DFT results

Task: estimate the r2SCAN result for CaCeNi4Al2 (space group P-6m2).
Answer: density 5.63 g/cm3, E_hull (compound itself excluded from the hull) 52 meV atom⁻¹, cohesive energy per atom 4.40 eV atom⁻¹ and N(E_F) 0.72 per eV per atom

Task: estimate the PBE+D3(BJ) result for an atomically thin sheet of hafnium titanium selenide Hf2TiSe6 (space group R-3) (2 layers thick).
Answer: cleaving energy 0.48 J/m^2

Task: estimate the r2SCAN result for GdHS (space group P6_3/mmc).
Answer: maximum local moment m_max 6.84 μB, saturation magnetization 0.00 T and ferromagnetic stabilization energy relative to the lowest competing magnetic order -8 meV per magnetic atom

Q: What does r2SCAN+rVV10 give for BaCdSbF (space group P4/nmm)?
A: The density is 6.36 g/cm3, the E_hull (compound itself excluded from the hull) is -37 meV atom⁻¹ and the cohesive energy per atom is 3.86 eV atom⁻¹.

Q: What does r2SCAN0 give for Mg2SnGeO6 (space group R3)?
A: The computed energy band gap is 6.41 eV.

Q: What does r2SCAN give for the potassium sodium scandium antimonide K2NaScSb2 (space group Ibam)?
A: The net spin moment is 0.00 μB/atom.

Task: estimate the r2SCAN+rVV10 result for BaSnB2Se6 (space group R-3).
Answer: formation enthalpy -0.60 eV atom⁻¹

Task: estimate the PBEsol result for the lithium chromium lead sulfide LiCrPb6S2 (space group Cm).
Answer: maximum local moment m_max 2.50 μB, saturation magnetization 0.00 T, abs(P(E_F)) 0.0 % and ferromagnetic stabilization energy relative to the lowest competing magnetic order -8 meV per magnetic atom

Q: What does r2SCAN+U give for Ba2AgUO6 (space group I4/mmm)?
A: The density is 7.40 g/cm3 and the E_hull (compound itself excluded from the hull) is 59 meV atom⁻¹.

Q: What does PBE give for the magnesium zirconium antimonide MgZrSb (space group P4/nmm)?
A: The density is 5.59 g/cm3, the E_hull (compound itself excluded from the hull) is -63 meV atom⁻¹, the cohesive energy per atom is 4.01 eV atom⁻¹ and the N(E_F) is 0.25 per eV per atom.

Task: estimate the r2SCAN result for SiP2O7 (space group P63/m).
Answer: V/N 11.6 Å³/atom
In experiments on SiP2O7 (P21/c), the volume is 10.88 Å³/atom (diffraction).

Task: estimate the r2SCAN+rVV10 result for BaCdAsI (space group P-3m1).
Answer: formation enthalpy -1.22 eV atom⁻¹

Task: estimate the GFN1-xTB (tight binding) result for B4PAs2Sb (space group Pmm2).
Answer: min. optical phonon freq. at Γ (imag. as negative) 116.8 1/cm

Task: estimate the LDA result for ordered Cd0.5Zn0.5Se (space group P-4m2) (remark: without LO-TO splitting).
Answer: highest phonon wavenumber at q = 0 (without LO–TO splitting) 213 1/cm

Q: What does r2SCAN+rVV10 give for HoCuS2 (space group Pnma)?
A: The V/N is 20.1 Å³/atom.
In experiments on it, the volume is 20.76 Å³/atom (diffraction).

Task: estimate the r2SCAN+rVV10 result for CsOH·4H2O (space group P1).
Answer: V/N 9.3 Å³/atom

Task: estimate the LDA result for B2 RhAl.
Answer: V/N 12.9 Å³/atom

Q: What does PBE give for ordered K0.5Li0.5Br (space group P4/mmm) (remark: doubtful: the cell and its end members may not have kept one structure)?
A: The mixing energy relative to LiBr and KBr in the Fm-3m structure is 129.8 meV atom⁻¹.

Task: estimate the r2SCAN+rVV10 result for Sr(OH)I (space group Pnma).
Answer: formation enthalpy -2.07 eV atom⁻¹

Task: estimate the PBE result for RuCoSi2 (space group P21).
Answer: net spin moment 0.21 μB/atom

Task: estimate the r2SCAN result for the lanthanum palladium beryllium carbide LaPd2Be2C (space group I4/mmm).
Answer: formation enthalpy -0.47 eV atom⁻¹

Q: What does r2SCAN give for Mo2Mn3Al intermetallic (space group P6_3/mmc)?
A: The density is 7.70 g/cm3, the E_hull (compound itself excluded from the hull) is 123 meV atom⁻¹, the cohesive energy per atom is 4.12 eV atom⁻¹ and the N(E_F) is 0.61 per eV per atom.

Task: estimate the r2SCAN result for ordered InP0.25As0.75 (space group Amm2).
Answer: computed E_g^dir 0.279 eV

Q: What does r2SCAN give for RbVMoO6 (space group Cc)?
A: The ε_∞ is 4.91, the lowest optic-mode frequency ω_opt,min is 26 1/cm, the frequency of the highest optical mode at the Γ point (LO–TO splitting included) is 952 1/cm, the maximum principal refractive index n_max is 2.28 and the largest principal value of Z*(Mo) is 10.17 e.